Computed values

thallium antimony sulfide (TlSbS2) [Pm, monoclinic], gap: HSE06, wavelength: 589, thickness: 500 by r2SCAN with independent particles and HSE06's gap → high-frequency dielectric constant ε∞ in the independent-particle approximation 11.25; vs measured: TlSbS2 (P-1): electronic permittivity 10.732 (300 K, refractive index dispersion)
Cd2SbBF4 [P212121] by r2SCAN+rVV10 with independent particles and HSE06's gap → high-frequency dielectric constant ε∞ in the independent-particle approximation 4.46, variation of the optical absorption onset with polarisation 0.02 eV, maximum theoretical power conversion efficiency (PCE) of a solar absorber layer 500 nm thick 3.9 %, absorption coefficient at 589 nm 0.00 per μm
LiAlC [Pnma, orthorhombic] by an independent-particle absorption spectrum (r2SCAN, shifted to HSE06's gap) → high-frequency dielectric constant ε∞ in the independent-particle approximation 6.52, static birefringence Δn (IPA) 0.125, n(0) (IPA) 2.55, variation of the optical absorption onset with polarisation 0.57 eV, calculated absorption onset relative to the band gap 1.02 eV
NaSnN [P63mc, hexagonal] by r2SCAN with independent particles and rev-vdW-DF2's gap → high-frequency dielectric constant ε∞ in the independent-particle approximation 8.59, variation of the optical absorption onset with polarisation 0.40 eV
Na2SnI4 [Cmcm] by r2SCAN+rVV10 with independent particles and HSE06's gap → high-frequency dielectric constant ε∞ in the independent-particle approximation 5.28, variation of the optical absorption onset with polarisation 1.39 eV, maximum theoretical power conversion efficiency (PCE) of a solar absorber layer 500 nm thick 20.4 %, absorption coefficient at 589 nm 6.99 per μm
SnF3 [R-3] by r2SCAN+rVV10 with independent particles and HSE06's gap → high-frequency dielectric constant ε∞ in the independent-particle approximation 2.72, V-number 24.8, variation of the optical absorption onset with polarisation 0.20 eV, absorption coefficient at 589 nm 0.00 per μm
K2O2 [Cmce] by r2SCAN with independent particles and HSE06's gap → high-frequency dielectric constant ε∞ in the independent-particle approximation 2.45, V-number 36.6, variation of the optical absorption onset with polarisation 0.22 eV, absorption coefficient at 589 nm 0.00 per μm
double perovskite strontium aluminum niobate by r2SCAN with independent particles and HSE06's gap → high-frequency dielectric constant ε∞ in the independent-particle approximation 4.16, V-number 30.2, variation of the optical absorption onset with polarisation 0.00 eV, absorption coefficient at 589 nm 0.00 per μm
β-silicon nitride by r2SCAN+rVV10 with independent particles and HSE06's gap → high-frequency dielectric constant ε∞ in the independent-particle approximation 3.83, V-number 55.1, variation of the optical absorption onset with polarisation 0.29 eV, absorption coefficient at 589 nm 0.00 per μm; vs measured: electronic permittivity 4
CsYZnTe3 [Cmcm, orthorhombic], gap: own, wavelength: 2000, thickness: 500 by r2SCAN+rVV10 with independent particles and r2SCAN+rVV10's gap → high-frequency dielectric constant ε∞ in the independent-particle approximation 6.79
NbSe2Br2 [P-1, triclinic] by an independent-particle absorption spectrum (r2SCAN, shifted to HSE06's gap) → high-frequency dielectric constant ε∞ in the independent-particle approximation 6.97, static birefringence Δn (IPA) 0.245, n(0) (IPA) 2.64, calculated absorption onset relative to the band gap 0.14 eV
ordered W0.5Mo0.5S2 [P-6m2, hexagonal] by r2SCAN+D4 with independent particles and r2SCAN+D4's gap → high-frequency dielectric constant ε∞ in the independent-particle approximation 10.94, variation of the optical absorption onset with polarisation 0.71 eV
K4ZnAs2 [R-3m, rhombohedral] by an independent-particle absorption spectrum (r2SCAN, shifted to HSE06's gap) → high-frequency dielectric constant ε∞ in the independent-particle approximation 5.11, variation of the optical absorption onset with polarisation 0.25 eV, calculated absorption onset relative to the band gap 0.72 eV
NaLi2MoF6 [R3, rhombohedral], gap: HSE06, wavelength: 589, thickness: 500 by r2SCAN+U with independent particles and HSE06's gap → high-frequency dielectric constant ε∞ in the independent-particle approximation 2.23
rubidium germanium iodide (RbGeI3) [R3c, rhombohedral] by r2SCAN+rVV10 with independent particles and r2SCAN+rVV10's gap → high-frequency dielectric constant ε∞ in the independent-particle approximation 7.12, variation of the optical absorption onset with polarisation 0.14 eV
strontium zinc oxysulfide (SrZnOS) [P63mc, hexagonal] by r2SCAN with independent particles and r2SCAN's gap → high-frequency dielectric constant ε∞ in the independent-particle approximation 4.57, V-number 15.3, variation of the optical absorption onset with polarisation 0.04 eV